Simulation summary

| Compound | Space group | Case | Theory | Remark | Computed band gap [eV] | expt. |
|---|---|---|---|---|---|---|
| orthorhombic Lu3GaSe2 (lutetium gallium selenide) | Immm | - | HSE06 | - | 0.00 | - |
| CsNa2Sn2Cl7 | Imm2 | - | HSE06 | - | 2.26 | - |
| CsBi5Fe6O17 | C2 | - | HSE06 | - | 3.01 | - |
| NbS2H | - | two-dimensional structure, bilayer, one layer rotated by 180°, S directly above S | HSE06+D3 | - | 2.92 | - |
| In2GaAlP4 | P3m1 | - | PBEsol | - | 0.76 | Al0.25Ga0.25In0.5P (alloy, F-43m): band gap 2.25 eV (disordered alloy, at direct-indirect crossover composition) |
| Y3O4F | C2/c | - | r2SCAN | - | 2.98 | - |
| tetragonal intermetallic YScPd14 | P4/mmm | - | r2SCAN | - | 0.00 | - |
| triclinic C12H36Br8N6O2Pd3 | P-1 | - | HSE06 | - | 3.04 | - |
| tetragonal triniobium germanide (Nb3Ge) | P4/mmm | - | r2SCAN | - | 0.00 | Nb3Ge (phase not stated): band gap 0 eV (a metal, no gap) |
| trigonal K3Cu2PdBr9 (potassium copper palladium bromide) | P-3m1 | - | HSE06 | - | 0.00 | - |
| orthorhombic Sr4Pt3P (strontium platinum phosphide) | Pmm2 | - | r2SCAN+rVV10 | - | 0.00 | - |
| cubic NbOsAs (niobium osmium arsenide) | F-43m | - | PBEsol+DMFT | - | 0.30 | - |
| double perovskite Sr2InTaO6 | - | - | HSE06 | - | 5.88 | band gap 3.84 eV (powder, diffuse reflectance) |
| monoclinic SrSnS2 (strontium tin sulfide) | P21/c | - | r2SCAN+rVV10 | - | 1.54 | - |
| In5Se8 | F-43m | - | HSE06 | - | 0.00 | - |
| alpha-trisilicon tetranitride | P31c | - | HSE06 | - | 6.14 | optical gap 5.6 eV (powder, diffuse reflectance edge) |
| triclinic C7H6N4S3 | P-1 | - | HSE12s | - | 2.74 | - |
| monoclinic La3CuO6 (lanthanum copper oxide) | P2/m | - | HSE06 | - | 2.34 | - |
| HfTaMnFe | F-43m | - | r2SCAN | - | 0.00 | - |
| tetragonal MoGaAs (molybdenum gallium arsenide) | P4/nmm | - | HSE12s | - | 0.00 | - |
| monoclinic intermetallic Cu3Al5 | P2/m | - | HSE06 | - | 0.00 | - |
| orthorhombic intermetallic Li2Au | Pnma | - | r2SCAN | - | 0.00 | - |
| triclinic Pr2MoTe4O14 | P-1 | - | HSE06 | 4f levels left out | 4.43 | - |
| tetragonal rhodium(II) oxide (RhO) | P42/mmc | - | r2SCAN | - | 0.00 | - |
| RbMgAsO4·6H2O | Pmn21 | - | HSE06 | - | 6.32 | - |
| tetragonal intermetallic InSn2Bi | I-42d | - | HSE06 | - | 0.00 | - |
| rhombohedral Li2CdSnBr6 (lithium cadmium tin bromide) | R3 | (10-10) biaxial strain, ε = +0.75% | HSE06 | - | 3.27 | - |
| tetragonal CaPbCu2F8 (calcium lead copper fluoride) | I-4 | - | r2SCAN | - | 1.66 | - |
| monoclinic Fe5O8 (iron oxide) | C2/m | - | HSE06 | - | 1.54 | - |
| trigonal ordered Sc0.5Al0.5N | P3m1 | - | r2SCAN | - | 3.56 | - |
| tetragonal Eu2UF8 (europium uranium fluoride) | I4/mmm | - | HSE06 | - | 0.12 | - |
| orthorhombic Sc2Ni2Ge3 (scandium nickel germanide) | Cmcm | - | HSEsol | - | 0.00 | - |